First-principles data

Task: estimate the r2SCAN meta-GGA result for orthorhombic Ag2MgLa [No. 38].
Answer: atomic volume 24.8 Å³ per atom

Q: What does r2SCAN meta-GGA give for monoclinic ordered In0.5Ga1.5O3 [No. 8]?
A: The atomic volume is 11.7 Å³ per atom.

Q: What does DFT (PBEsol) give for monoclinic ZnCu2GeSe3Te [No. 8]?
A: The atomic volume is 22.7 Å³ per atom.

Task: estimate the r2SCAN meta-GGA result for Rh3PdGa2 [Pmc21].
Answer: atomic volume 13.9 Å³ per atom

Task: estimate the r2SCAN meta-GGA result for monoclinic Ga7Au4Ca3 [No. 12].
Answer: atomic volume 19.6 Å³ per atom

Q: What does r2SCAN meta-GGA give for triclinic Zn2Cd2MgO5 [No. 1] (-3% equibiaxial strain in (001))?
A: The atomic volume is 13.3 Å³ per atom.

Task: estimate the r2SCAN meta-GGA result for triclinic silver(I) dichromate [No. 2].
Answer: atomic volume 13.7 Å³ per atom
When Ag2Cr2O7 (P-1) is measured, the volume is 13.74 Å³/atom (diffraction).

Q: What does optPBE-vdW give for hexagonal Pd2ZrMg [No. 194]?
A: The atomic volume is 18.3 Å³ per atom.

Task: estimate the r2SCAN meta-GGA result for triclinic Sr10N4SeS3 [No. 1].
Answer: atomic volume 25.5 Å³ per atom

Q: What does r²SCAN+rVV10 give for hexagonal indium monotelluride [No. 194]?
A: The atomic volume is 30.0 Å³ per atom.
In experiments on InTe (Fm-3m), the volume is 29.22 Å³/atom (diffraction).

Task: estimate the r²SCAN+U result for tetragonal Mn7CuLa8O24 [No. 123].
Answer: atomic volume 11.8 Å³ per atom

Q: What does r2SCAN meta-GGA give for tetragonal In4TiSc3 [No. 123]?
A: The atomic volume is 21.5 Å³ per atom.

Task: estimate the r²SCAN+rVV10 result for orthorhombic Te2S [No. 26].
Answer: atomic volume 29.9 Å³ per atom

Task: estimate the r2SCAN meta-GGA result for orthorhombic V3BO [No. 63].
Answer: atomic volume 10.2 Å³ per atom

Task: estimate the r2SCAN meta-GGA result for V3Mo2Rh [P4/mmm].
Answer: atomic volume 14.1 Å³ per atom

Task: estimate the r²SCAN+rVV10 result for triclinic C8H7N3O2 [No. 2].
Answer: atomic volume 9.3 Å³ per atom
Measurements on it find a volume of 10.12 Å³/atom (298 K, diffraction).